crystal	space group	case	observed	functional	remark	result
PdPtZnIn	F-43m, no. 216	-	-	r²SCAN	-	energy above hull 62 meV/atom; cohesive energy 3.97 eV/atom; states at Fermi level 0.35 per eV per atom; unenhanced Sommerfeld coefficient 3.28 mJ/(mol K²); density 12.6 g/cm³; formation energy with spin-orbit coupling -0.533 eV/atom
Ta3CrAl2C2	P3m1, no. 156	-	-	PBEsol+DMFT	-	electronic heat capacity coefficient γ 8.664 mJ/(mol K²)
TiNbNi6	P-6m2	-	-	r²SCAN	-	energy above hull 16 meV/atom; cohesive energy 5.24 eV/atom; states at Fermi level 0.52 per eV per atom; unenhanced Sommerfeld coefficient 9.92 mJ/(mol K²); density 8.72 g/cm³
ZnIn2Sn	P4/mmm	-	-	r²SCAN	-	energy above hull 162 meV/atom; cohesive energy 2.23 eV/atom; states at Fermi level 0.41 per eV per atom; unenhanced Sommerfeld coefficient 3.92 mJ/(mol K²); density 7.20 g/cm³; formation energy with spin-orbit coupling 0.155 eV/atom
Zr2CoSi2	C2/m, no. 12	-	-	PBEsol+DMFT at 600 K with a fixed double counting	-	magnetic ions' share of the states at the poorer edge of the gap by DMFT, taken as 0 if there is no gap or a wide band sets it 0.00 %; electronic heat capacity coefficient by DMFT 9.75 mJ/(mol K²)
Sr3Co2Ni4P6	Immm, no. 71	-	-	r²SCAN	-	energy above hull 10 meV/atom; cohesive energy 4.44 eV/atom; states at Fermi level 0.60 per eV per atom; unenhanced Sommerfeld coefficient 21.1 mJ/(mol K²); density 5.30 g/cm³
Mn5Rh	Amm2, no. 38	-	-	r²SCAN	-	energy above hull 37 meV/atom; cohesive energy 3.78 eV/atom; states at Fermi level 0.63 per eV per atom; unenhanced Sommerfeld coefficient 8.94 mJ/(mol K²); density 7.33 g/cm³
La6As3P2Se	C2/m, no. 12	-	-	r2SCAN+rVV10	-	energy above hull 7 meV/atom; cohesive energy 5.64 eV/atom; states at Fermi level 0.20 per eV per atom; unenhanced Sommerfeld coefficient 5.6 mJ/(mol K²); density 5.80 g/cm³
glassy Ta0.5Bi0.3Ti0.2O2.1	-	-	-	r2SCAN+rVV10	a learned potential made the glass	vibrational entropy at 300 K 2.65 k_B per atom; zero-point energy 66.6 meV/atom
BaO	P6_3/mmc, no. 194	-	BaO (Fm-3m): linear thermal expansion coefficient = 12.8 10⁻⁶/K, Grüneisen parameter = 1.56; BaO (cubic, Fm-3m): linear thermal expansion coefficient = 17.8 10⁻⁶/K; BaO (rock salt, Fm-3m): heat capacity = 47.28 J/(mol K) (298 K)	r²SCAN	-	lowest optical phonon at the zone centre (negative if imaginary) 76.39 cm⁻¹; mean linear thermal expansion coefficient at 300 K 9.384 10⁻⁶/K; thermal expansion coefficient across the c axis at 300 K 5.628 10⁻⁶/K; thermal expansion coefficient along the c axis at 300 K 16.90 10⁻⁶/K; mean Grüneisen parameter at 300 K 1.114; heat capacity at constant pressure at 300 K 46.72 J/(mol K)
V6GaP	Pm-3, no. 200	-	-	r²SCAN	-	energy above hull 44 meV/atom; cohesive energy 4.74 eV/atom; states at Fermi level 1.13 per eV per atom; unenhanced Sommerfeld coefficient 21.20 mJ/(mol K²); density 6.59 g/cm³
Ca3IrAg	Fmmm, no. 69	-	-	r²SCAN	-	energy above hull 35 meV/atom; cohesive energy 3.56 eV/atom; states at Fermi level 0.43 per eV per atom; unenhanced Sommerfeld coefficient 5.10 mJ/(mol K²); density 5.47 g/cm³; formation energy with spin-orbit coupling -0.294 eV/atom
PbBi2MgO8	P-1	-	-	r2SCAN, harmonic, at constant volume	-	harmonic heat capacity at 298 K by r2SCAN 236 J/(mol K)
Ta6W5Ga	Immm	-	-	r²SCAN	-	energy above hull 57 meV/atom; cohesive energy 7.64 eV/atom; states at Fermi level 0.61 per eV per atom; unenhanced Sommerfeld coefficient 17.4 mJ/(mol K²); density 17.11 g/cm³; formation energy with spin-orbit coupling -0.107 eV/atom
Na6Mg12ScAlP12O48	R-3, no. 148	element: Mg	-	a learned potential, harmonic, on a structure that the potential relaxed and DFT didn't	-	ratio of the lowest phonon gap's upper edge to its lower (1 if there is no gap) by a learned potential 1.02; zero-point energy by a learned potential 91.2 meV per atom; vibrational entropy at 298 K by a learned potential 1168 J/(mol K); mean frequency of Mg's vibrations by a learned potential 287 cm⁻¹; root-mean-square displacement of Mg along one axis at 298 K by a learned potential 0.100 Å
ScNi2Cu4	I4/mmm, no. 139	-	-	PBEsol+DMFT	-	electronic heat capacity coefficient γ 10.836 mJ/(mol K²)
β-CuI	P-3m1, no. 164	-	CuI (F-43m): heat capacity = 54.06 J/(mol K) (powder, 298.15 K, low-temperature data of King et al.)	r2SCAN+rVV10	-	isochoric heat capacity (50 K) 28.2 J/(mol K); isochoric heat capacity (100 K) 41.8 J/(mol K); isochoric heat capacity (200 K) 47.6 J/(mol K); isochoric heat capacity (298 K) 48.8 J/(mol K); isochoric heat capacity (600 K) 49.6 J/(mol K); isochoric heat capacity (1000 K) 49.8 J/(mol K)
glassy As0.29S0.71	-	-	-	r2SCAN+rVV10	a learned potential made the glass	vibrational entropy at 300 K 4.04 k_B per atom; zero-point energy 39.1 meV/atom
LaGaSe2	Pm, no. 6	-	-	r2SCAN+rVV10	-	vibrational entropy (50 K) 18.8 J/(mol K); vibrational entropy (100 K) 58.8 J/(mol K); vibrational entropy (200 K) 117.6 J/(mol K); vibrational entropy (298 K) 155.2 J/(mol K); vibrational entropy (600 K) 223.6 J/(mol K); vibrational entropy (1000 K) 274.4 J/(mol K)
BaAgIn5	P4/mmm, no. 123	-	-	r²SCAN	-	energy above hull 142 meV/atom; cohesive energy 2.66 eV/atom; states at Fermi level 0.49 per eV per atom; unenhanced Sommerfeld coefficient 8.05 mJ/(mol K²); density 6.99 g/cm³
Nb3Au2	I4/mmm, no. 139	-	-	r²SCAN	-	isochoric heat capacity (50 K) 43.5 J/(mol K); isochoric heat capacity (100 K) 88.0 J/(mol K); isochoric heat capacity (200 K) 113.5 J/(mol K); isochoric heat capacity (298 K) 119.5 J/(mol K); isochoric heat capacity (600 K) 123.5 J/(mol K); isochoric heat capacity (1000 K) 124.0 J/(mol K)
Zr2NbSi2	P4/mbm, no. 127	-	-	r²SCAN	-	energy above hull 0.0 meV/atom; cohesive energy 6.34 eV/atom; states at Fermi level 0.36 per eV per atom; unenhanced Sommerfeld coefficient 4.25 mJ/(mol K²); density 6.20 g/cm³
Ti4NiPt3Ge4	P-43m	-	-	PET-OMAD-S (machine-learned potential)	-	mean linear thermal expansion coefficient at 300 K 8.023 10⁻⁶/K; mean Grüneisen parameter at 300 K 1.633; heat capacity at constant pressure at 300 K 279.5 J/(mol K); entropy at 298.15 K 356.6 J/(mol K)
V3W2Cr	Cmmm, no. 65	-	-	r²SCAN	-	energy above hull 41 meV/atom; cohesive energy 5.59 eV/atom; states at Fermi level 0.78 per eV per atom; unenhanced Sommerfeld coefficient 11.10 mJ/(mol K²); density 11.35 g/cm³; formation energy with spin-orbit coupling -0.010 eV/atom